Simulation summary

Within HSE06, Pb4FeSb3O13 in R3m is found to have a largest absolute integrated magnetization in any Fe atomic sphere of 4.09 μ_B.

K3Ag2PbF9 in P-3m1, no. 164 was studied in HSE06, where its largest absolute integrated magnetization in any Ag atomic sphere equals 0.22 μ_B.

Ca2CrAsO6 in P21/m, no. 11 was studied in HSE06, where its largest absolute integrated magnetization in any Cr atomic sphere equals 2.37 μ_B.

La3IrO7 in Cmcm, no. 63 was studied in HSE06, where its largest absolute integrated magnetization in any Ir atomic sphere equals 0.91 μ_B and its largest absolute integrated magnetization in any O atomic sphere equals 0.13 μ_B.

Within HSE06, Rb2VF5 in P4/mmm, no. 123 is found to have a largest absolute integrated magnetization in any V atomic sphere of 1.52 μ_B.

Within HSE06, CrSbPoO6 in P-31c, no. 163 is found to have a largest absolute integrated magnetization in any Cr atomic sphere of 2.45 μ_B.

Within HSE06, La2ScVO6 in P21/c, no. 14 is found to have a largest absolute integrated magnetization in any V atomic sphere of 1.51 μ_B.

Within HSE06, Bi2CuPdO6 in P21/c, no. 14 is found to have a largest absolute integrated magnetization in any Cu atomic sphere of 0.71 μ_B.

Ti3V2O9 in C2/c, no. 15 was studied in HSE06, where its largest absolute integrated magnetization in any V atomic sphere equals 1.44 μ_B.

Pa(HPO3)2 in P-3m1, no. 164 was studied in HSE06, where its largest absolute integrated magnetization in any Pa atomic sphere equals 0.81 μ_B.

When TlMnCl3 (phase not stated) is measured, the ordered moment is 4.7 μB (for Mn, 4.2 K, neutron diffraction). TlMnCl3 in Pnma was studied in HSE06, where its largest absolute integrated magnetization in any Mn atomic sphere equals 4.45 μ_B.

SrMn(PO4)2 in P-3, no. 147 was studied in HSE06, where its largest absolute integrated magnetization in any Mn atomic sphere equals 2.61 μ_B.

Within HSE06, CoH2Br2 in C2/m, no. 12 is found to have a largest absolute integrated magnetization in any Co atomic sphere of 2.68 μ_B and a largest absolute integrated magnetization in any Br atomic sphere of 0.11 μ_B.

Within HSE06, Mg3MnI8 in R-3m, no. 166 is found to have a largest absolute integrated magnetization in any Mn atomic sphere of 4.62 μ_B.

In experiments on Ni3TeO6 (R3), the ordered moment is 1.93 μB (for Ni, 1.5 K, neutron powder diffraction). Ni3TeO6 (nickel orthotellurate) in R-3, no. 148 was studied in HSE06, where its largest absolute integrated magnetization in any Ni atomic sphere equals 1.71 μ_B.

Ba4TiIrO8 in Cmmm, no. 65 was studied in HSE06, where its largest absolute integrated magnetization in any Ir atomic sphere equals 0.49 μ_B.